Calculated properties

## atokite (Pd3Sn)
SOGGA11 results
cell volume per atom: 16.5 Å3/atom
expt.: volume = 15.71 Å³/atom (diffraction)